First-principles data

[r²SCAN] Ti8O5N3F8 in Pmmm: ωp,mid/ωp,max (principal values) = 0.70, solar absorptance αs (flat surface) = 60 %, plasmonic FOM (−Re ε/Im ε) at 555 nm = 0.00, R(555 nm) = 13 %, ΔR between polarizations at 555 nm = 16 points
[r²SCAN] ordered Fe3Sn0.5Ge0.5 in P4/mmm, at the lattice parameters of Fe6AlGe: min. optical phonon freq. at Γ (imag. as negative) = 148.5 1/cm
[HSE06] cubic BaF2 in Fm-3m: calculated band gap = 8.74 eV [measured: band gap = 10.6 eV]
[r²SCAN] MgY3O in Pm-3m: mean vibrational wavenumber of the Y sublattice = 132 1/cm, mean vibrational wavenumber of the Mg sublattice = 216 1/cm, mean vibrational wavenumber of the O sublattice = 318 1/cm
[r²SCAN] TiSrO3 in Amm2: volume = 12.0 Å³/atom [measured: TiSrO3 (Pm-3m): volume = 11.91 Å³/atom (diffraction)]
[r²SCAN] BaXe5F22As2 in Fmmm: bulk modulus B = 18 GPa
[r2SCAN+rVV10] Ni2Sr2GeN in Immm: D_calc = 5.56 g cm⁻³, energy relative to competing phases = 3 meV atom⁻¹, cohesive energy (E_coh) = 4.37 eV atom⁻¹, density of states at the Fermi level = 0.49 per eV per atom
[r²SCAN] MoCr10C3 in Fm-3m: maximum sphere-projected spin moment = 2.14 μ_B